| Compound | Symmetry | Case | experimental value | Functional | Remark | Result |
|---|---|---|---|---|---|---|
| ordered BaTe0.25S0.75 | Cmmm, #65 | at a temperature of 300 K | - | r2SCAN+rVV10 | - | median free path (heat carriers) 55 nm; median speed (heat carriers) 1.8 km/s; median lifetime (heat carriers) 25 ps |
| inverse trirutile WV2O6 | - | (001) slab, 4.3 Å thick layer | - | DFT-HSE06 | doubtful: it includes the strain energy of another functional's geometry | surface energy 1.6 J/m² |
| Lu2FeCoC2 | P42/mcm, #132 | - | - | DFT-PBEsol | - | volume 14 Å³ per atom |
| antiperovskite Mg3AsN | Pm-3m, #221 | - | - | AFQMC on cohesion (with the RPA's size correction) | - | cohesive energy by AFQMC 3.411 eV per atom; share of the cohesive energy that comes from correlation 45 % |
| As2Te3(201) [C2/m]/Cu2CdGeTe4(001) [I-42m] junction | - | - | - | r2SCAN+rVV10 | - | work of separation 0.28 J/m²; shortest distance across 2.61 Å; interface dipole -0.27 eV |
| Ca6Sn2O | Fm-3m, #225 | - | - | DFT-r2SCAN | - | lowest optical phonon at the zone centre (negative if imaginary) 33.18 cm⁻¹ |
| HgZnS2 | Pna21 | +1% biaxial strain in the (001) plane | - | DFT-HSE06 | - | lattice constant a 6.983 Å; lattice constant b 8.099 Å; lattice constant c 6.513 Å; density 5.953 g/cm³; mean distance to the nearest neighbour 2.414 Å; shortest distance from Zn to its first shell of neighbours 2.360 Å |
| BiInO3 | Pnma, #62 | - | - | DFT-r2SCAN | - | compliances at 0 K (S11) 6.18 1/TPa; compliances at 0 K (S22) 7.83 1/TPa; compliances at 0 K (S33) 6.55 1/TPa; compliances at 0 K (S12) -2.58 1/TPa; compliances at 0 K (S13) -1.62 1/TPa; compliances at 0 K (S23) -2.62 1/TPa |
| bridgmanite (MgSiO3) | Pnma | O vacancy, site 8d at 0.2 0.55 0.7 | - | r2SCAN with HSE06 band edges | - | unpaired electrons (charge +2) 0.00; unpaired electrons (charge +1) 1; unpaired electrons (charge 0) 0.00; unpaired electrons (charge -1) 1; unpaired electrons (charge -2) 0.00 |
| CePd2Si | Pnma | - | - | DFT-r2SCAN | - | electrons per atom (filled shells, Ce 5d) 2.1; band centre from the Fermi level (filled shells, Ce 5d) -2.90 eV; electrons per atom (filled shells, Ce 4f) 1.2; band centre from the Fermi level (filled shells, Ce 4f) -0.37 eV; electrons per atom (filled shells, Pd 4d) 9.2; band centre from the Fermi level (filled shells, Pd 4d) -3.66 eV |
| AgZn on O-terminated diamond(001) | - | - | - | DFT-r2SCAN | - | interface energy -2.19 J/m² |
| GdAcV2O8 | I-4m2 | - | - | DFT-r2SCAN | - | energy above hull 29 meV/atom; cohesive energy 6.54 eV/atom; density 5.65 g/cm³; formation energy with spin-orbit coupling -3.241 eV/atom |
| CsAg3Se2 | C2/m, #12 | - | - | r2SCAN and r2SCAN+rVV10 | - | electronic permittivity 7.36; refractive index 2.71; birefringence 0.325; reflectance below the gap 0.213; electronic polarisability 24.9 Å³ per formula unit; highest polar longitudinal frequency 178 cm-1 |
| Ca2IBr3 | P-3m1 | - | - | r2SCAN+rVV10 | - | calculated band gap 4.5 eV |
| PuB6 | P4/mmm | - | PuB6 (Pm-3m): volume 10.14 Å³/atom (diffraction) | DFT-r2SCAN | - | volume 10 Å³ per atom |
| FeNb4C2S4 | P2/m, #10 | - | - | DFT-r2SCAN | - | states at the Fermi level 0.28 per eV per atom |
| SnSO4 | P21/c | - | - | DFT-r2SCAN | - | calculated band gap 4.7 eV |
| Li2TlAlTe4 | I-4, #82 | - | - | r2SCAN+rVV10 | - | energy above hull 44 meV/atom; cohesive energy 3.09 eV/atom; density 4.96 g/cm³; formation energy with spin-orbit coupling -0.669 eV/atom |
| CeBeH5 | Imm2, #44 | - | - | DFT-r2SCAN | - | permittivity at 633 nm (ε1) 6.8; permittivity at 633 nm (ε2) 3.0 |
| VFeIrGa | F-43m | - | - | DFT-r2SCAN | - | mean Bader charge (V) 1.15 e; mean Bader charge (Fe) 0.07 e; mean Bader charge (Ir) -1.58 e; mean Bader charge (Ga) 0.36 e |
| C20H14I2N4O2 | P-1, #2 | - | - | r2SCAN+rVV10 | - | calculated least direct gap 2.94 eV; calculated band gap with spin-orbit coupling 2.75 eV |
| Zn2WO4 | C2/c, #15 | substitutional F impurity at the O site (F(O)), at (0.15, 0.29, 0.68), Wyckoff 8f, defect E_form minimized over allowed chemical potentials | - | r2SCAN with HSE06 band edges | further charges may be stable | formation energy with Fermi level in mid gap 0.94 eV |
| TaPt | Amm2, #38 | same cell size and shape as MoPt | - | DFT-r2SCAN | - | density of states within about 0.2 eV of the Fermi level 0.877 states/eV per atom |
| Ho2S3 | Pnma, #62 | - | - | DFT-r2SCAN | - | hole mass (along c) 0.44 m_e; hole mass (along a) 0.86 m_e; hole mass (along b) 1.8 m_e |